SrAgScF6 (P-31c, No. 163)
functional: HSE06
high-frequency dielectric constant ε_∞: 2.16
refractive index n: 1.47
linear birefringence: 0.042
optical reflectivity at photon energies below E_g: 0.036
optical polarizability: 9.79 Å³ per formula unit

TbAg(C2O4)(SO4)·H2O (C2/m, No. 12)
functional: r2SCAN and r2SCAN+rVV10
remark: has imaginary modes
high-frequency dielectric constant ε_∞: 2.86
refractive index n: 1.69
linear birefringence: 0.076
optical reflectivity at photon energies below E_g: 0.066
optical polarizability: 17.2 Å³ per formula unit
maximum polar-mode LO frequency ω_LO: 3749 1/cm

MgZnTe2 (Cm, No. 8)
functional: HSE06
high-frequency dielectric constant ε_∞: 6.01
refractive index n: 2.45
linear birefringence: 0.046
optical reflectivity at photon energies below E_g: 0.177
optical polarizability: 18.3 Å³ per formula unit

spinel CdCr2S4 (Fd-3m)
functional: BLYP
high-frequency dielectric constant ε_∞: 10.0
experiment: electronic permittivity 6.9 (295 K, far-infrared spectra)

SrAgZnF6 (C2/c, No. 15)
functional: HSE06
high-frequency dielectric constant ε_∞: 2.32
refractive index n: 1.52
linear birefringence: 0.145
optical reflectivity at photon energies below E_g: 0.043
optical polarizability: 10.1 Å³ per formula unit

CsHS2O7 (P-1)
functional: r2SCAN
high-frequency dielectric constant ε_∞: 2.22
ionic contribution to the dielectric constant: 3.03
refractive index n: 1.49
linear birefringence: 0.044
optical reflectivity at photon energies below E_g: 0.039
optical polarizability: 12.2 Å³ per formula unit

FeNbO4 (C2/m)
functional: r2SCAN+U and HSE06
high-frequency dielectric constant ε_∞: 4.70
ionic contribution to the dielectric constant: 14.4
refractive index n: 2.17
linear birefringence: 0.093
optical reflectivity at photon energies below E_g: 0.136
optical polarizability: 10.1 Å³ per formula unit

BaSrAs2 (P-62m, No. 189)
functional: HSE06
high-frequency dielectric constant ε_∞: 7.29
refractive index n: 2.70
linear birefringence: 0.630
optical reflectivity at photon energies below E_g: 0.211
optical polarizability: 21.5 Å³ per formula unit

Ca5Al2Si3O14 (C2/c, No. 15)
functional: r2SCAN
high-frequency dielectric constant ε_∞: 3.27
ionic contribution to the dielectric constant: 12.2
refractive index n: 1.81
linear birefringence: 0.015
optical reflectivity at photon energies below E_g: 0.083
optical polarizability: 25.7 Å³ per formula unit

Tl2ZrSe3 (P21/m)
functional: r2SCAN and r2SCAN+rVV10
high-frequency dielectric constant ε_∞: 9.96
ionic contribution to the dielectric constant: 18.3
refractive index n: 3.16
linear birefringence: 0.151
optical reflectivity at photon energies below E_g: 0.269
optical polarizability: 30.0 Å³ per formula unit

Sr4Ti3O10 (I4/mmm, No. 139)
functional: HSE06
high-frequency dielectric constant ε_∞: 4.66
refractive index n: 2.16
linear birefringence: 0.024
optical reflectivity at photon energies below E_g: 0.134
optical polarizability: 28.1 Å³ per formula unit
experiment: electronic permittivity 4.7 (powder, infrared reflectivity fit)

FeIn2SbO7 (Imma)
functional: r2SCAN+U and HSE06
high-frequency dielectric constant ε_∞: 4.58
ionic contribution to the dielectric constant: 22.1
refractive index n: 2.14
linear birefringence: 0.015
optical reflectivity at photon energies below E_g: 0.132
optical polarizability: 16.6 Å³ per formula unit

lanthanum fluoride sulfide (P4/nmm, No. 129)
functional: r2SCAN
high-frequency dielectric constant ε_∞: 5.20
ionic contribution to the dielectric constant: 11.8
refractive index n: 2.28
linear birefringence: 0.229
optical reflectivity at photon energies below E_g: 0.152
optical polarizability: 7.98 Å³ per formula unit
experiment: refractive index 2.06 (tetragonal, PbFCl type, least principal value, immersion)

MnPtHfO6 (P42nm, No. 102)
functional: r2SCAN+U and HSE06
high-frequency dielectric constant ε_∞: 6.56
ionic contribution to the dielectric constant: 10.3
refractive index n: 2.56
linear birefringence: 0.180
optical reflectivity at photon energies below E_g: 0.192
optical polarizability: 15.3 Å³ per formula unit

K6InTe4Cl (P63mc, No. 186)
functional: r2SCAN and r2SCAN+rVV10
high-frequency dielectric constant ε_∞: 3.94
ionic contribution to the dielectric constant: 3.89
refractive index n: 1.98
linear birefringence: 0.022
optical reflectivity at photon energies below E_g: 0.109
optical polarizability: 51.7 Å³ per formula unit

Na8CeSi6O18 (R-3m)
functional: HSE06
high-frequency dielectric constant ε_∞: 2.57
refractive index n: 1.60
linear birefringence: 0.016
optical reflectivity at photon energies below E_g: 0.054
optical polarizability: 34.6 Å³ per formula unit

Mg5SeS4 (I4/mmm, No. 139)
functional: r2SCAN
high-frequency dielectric constant ε_∞: 5.06
wavenumber of the lowest optical phonon at the Γ point: 83 1/cm
highest optical phonon frequency for q → 0 including the nonanalytic term: 406 1/cm

SnGe3S4 (Pm)
functional: HSE06
high-frequency dielectric constant ε_∞: 10.8
refractive index n: 3.29
linear birefringence: 0.180
optical reflectivity at photon energies below E_g: 0.284
optical polarizability: 32.0 Å³ per formula unit

YSbSe3 (P21/m, No. 11)
functional: r2SCAN and r2SCAN+rVV10
high-frequency dielectric constant ε_∞: 8.58
ionic contribution to the dielectric constant: 9.89
refractive index n: 2.93
linear birefringence: 0.610
optical reflectivity at photon energies below E_g: 0.241
optical polarizability: 24.3 Å³ per formula unit

magnesium ferrite (Cmcm, No. 63)
functional: HSE06
high-frequency dielectric constant ε_∞: 5.12
refractive index n: 2.26
linear birefringence: 0.047
optical reflectivity at photon energies below E_g: 0.150
optical polarizability: 9.44 Å³ per formula unit
experiment: MgFe2O4 (magnesioferrite, Fd-3m): refractive index 2.38 (approximate, artificial)

Mg2ZnAs2 (P3m1)
functional: HSE06
high-frequency dielectric constant ε_∞: 10.7
refractive index n: 3.27
linear birefringence: 0.087
optical reflectivity at photon energies below E_g: 0.283
optical polarizability: 18.2 Å³ per formula unit

CuMnTe4O10 (P42/nbc, No. 133)
functional: HSE06
high-frequency dielectric constant ε_∞: 3.96
refractive index n: 1.99
linear birefringence: 0.259
optical reflectivity at photon energies below E_g: 0.110
optical polarizability: 29.2 Å³ per formula unit

Hf2Pt2AlBi (I-42d)
functional: r2SCAN
high-frequency dielectric constant ε_∞: 16.8
ionic contribution to the dielectric constant: 4.50
refractive index n: 4.09
linear birefringence: 0.026
optical reflectivity at photon energies below E_g: 0.369
optical polarizability: 25.4 Å³ per formula unit

BaNd2ZnO5 (I4/mcm, No. 140)
functional: r2SCAN+D3
high-frequency dielectric constant ε_∞: 4.45